When LaSc3Zn4 in P4/mmm is calculated with DFT (r2SCAN), the bulk modulus is 69 GPa. When SrLa2Se4 in I-42d is calculated with r2SCAN+rVV10, the bulk modulus is 62 GPa. We ran r2SCAN+rVV10 on Sm(IO3)3·2H2O in P-1 and found that its bulk modulus is 32 GPa. We ran DFT (r2SCAN) on SrZn3Al4 in P4/mmm and found that its bulk modulus is 68 GPa. We ran DFT (r2SCAN) on Nb3MoGa2C2 in P3m1 and found that its bulk modulus is 193 GPa. We ran DFT (r2SCAN) on Sc3Mo2Si3 in P6_3/mcm and found that its bulk modulus is 147 GPa. We ran DFT (r2SCAN) on Ba4MgZnIr2O12 in P2_1/m and found that its bulk modulus is 118 GPa. When rock-salt plutonium antimonide is calculated with r2SCAN+rVV10, the bulk modulus is 56 GPa. Experiment gives it a bulk modulus of 68 GPa. We ran DFT (r2SCAN) on Cu2PdGa in P4/mmm and found that its bulk modulus is 160 GPa. When BSe in P-3m1 is calculated with r2SCAN+rVV10, the bulk modulus is 49 GPa. We ran DFT (r2SCAN) on Ba2CuZnO2Se2 in P3m1 and found that its bulk modulus is 55 GPa. We ran HISS on Ba2Ga4Te3Se5 in Pm and found that its bulk modulus is 28 GPa. We ran DFT (r2SCAN) on Ca2Ni3RhSn4 in P-4m2 and found that its bulk modulus is 91 GPa. We ran vdW-DF-C09 on CsSnH in P2_1/m and found that its bulk modulus is 14 GPa. We ran DFT (r2SCAN) on BaPr2CuO5 in P4/mbm and found that its bulk modulus is 131 GPa. When Ta2MoZn in P4/mmm is calculated with DFT (r2SCAN), the bulk modulus is 200 GPa. When Sn3BiSbSe6 in P312 is calculated with PET-OMAD-S (machine-learned potential), the bulk modulus is 41 GPa. When AlAg in P-3m1 (4 + 4 superlattice) is calculated with DFT-LDA, the bulk modulus is 105 GPa. When Ag4Hg3Sn2Se9 in P1 is calculated with r2SCAN+rVV10, the bulk modulus is 35 GPa. We ran DFT (r2SCAN) on HfPd4Au3 in I4/mmm and found that its bulk modulus is 170 GPa. When NiFe2O4 in I212121 is calculated with r2SCAN+U, the bulk modulus is 189 GPa. When NiFe2O4 (Fd-3m) is measured, the bulk modulus is 187.7 GPa (polycrystal, 298 K, adiabatic). When antiperovskite Sr3GeO in Pnma is calculated with r2SCAN+rVV10, the bulk modulus is 51 GPa. We ran DFT (r2SCAN) on IrGe2 in Fm-3m and found that its bulk modulus is 157 GPa. We ran DFT (r2SCAN) on Ca2Mn2C2N in C2/m and found that its bulk modulus is 106 GPa. When CoAl2Se4 in R-3m is calculated with r2SCAN+rVV10, the bulk modulus is 38 GPa. When BeCd3Te3Se in R3m is calculated with DFT (PBEsol), the bulk modulus is 48 GPa. We ran DFT (r2SCAN) on RhTi3S6 in R-3 and found that its bulk modulus is 87 GPa. When FePtSb4 in P2/m is calculated with DFT (r2SCAN), the bulk modulus is 92 GPa. When Ti4Co8Ga3Ge in R-3m is calculated with DFT (r2SCAN), the bulk modulus is 182 GPa. When Sr3Cu2P4 in C2/m is calculated with DFT (r2SCAN), the bulk modulus is 61 GPa. When SrAs2 in P2_1/m is calculated with DFT (PBEsol), the bulk modulus is 46 GPa. When K2U3O8(IO3)4 in P-1 is calculated with DFT (r2SCAN), the bulk modulus is 26 GPa.